Simulation summary

La₄Ti₃O₁₂ (lanthanum titanium oxide) (R3̄) (-2% biaxial strain in the (11-20) plane) was studied in r²SCAN, where its directional harmonic mean hole mass ⟨1/mh*⟩⁻¹ equals 1.213 m_0, its strain-induced change in total energy equals 10.23 meV/atom and its average in-plane stress (tensile positive) equals -6.566 GPa.
Cu₃SbS₄ (Pmn2₁) (at 300 K) was studied in r²SCAN, where its κph equals 5.5 W m-1 K-1, its isotopically pure κph equals 5.5 W m-1 K-1, its κL at 100 nm grain size equals 2.9 W m-1 K-1, its phonon thermal diffusivity Dph equals 2.8 mm²/s, its CV per unit volume equals 1.97 MJ/(m³ K) and its anharmonic phonon linewidth as a percentage of phonon frequency (weighted by heat capacity) equals 2.7. In the lab, Cu3SbS4 (I-42m) shows a thermal conductivity of 2.7 W/(m K) (300 K).
The (112̄0) facet of Co-Pt-Ni compound CoPt₂Ni₂ (R3m) (7.9 Å film) was studied in r²SCAN, where its calculated Eg equals 0.00 eV.
Within r2SCAN + SOC, valence-band holes in BaAsS₃ (P2₁/c) is found to have a thermopower S with 1e+18 carriers/cm³ at 900 K of 775 μV/K, a thermopower S with 1e+19 carriers/cm³ at 900 K of 577 μV/K, a thermopower S with 1e+20 carriers/cm³ at 900 K of 378 μV/K and a thermopower S with 1e+21 carriers/cm³ at 900 K of 177 μV/K.
Within r²SCAN, the Li-Mg-Ga compound Li₂MgGa (F4̄3m) is found to have a net magnetic moment μ of 0.00 μB/atom.
Within r²SCAN, Co₅B₁₆ (cobalt boride) (Pmma) (remark: without LO-TO splitting) is found to have an ω_max(Γ) of 1089 1/cm.
SrCaP₂ (strontium calcium phosphide) (P6̄2m) was studied in r2SCAN+rVV10 shifted to the HSE06 gap, where its calculated offset of the absorption onset above the band gap equals 0.78 eV, its direct optical absorption onset E_onset at 10 μm⁻¹ equals 2.40 eV, its α at 589 nm (direct transitions only) equals 2.4 per μm and its theoretical maximum power conversion efficiency of a 0.5 μm thick solar cell from direct absorption equals 12.3 %.
Within r2SCAN+rVV10, a film of RbCl(100) on In₂O₃(100) is found to have a smallest cross-interface atomic separation of 2.51 Å.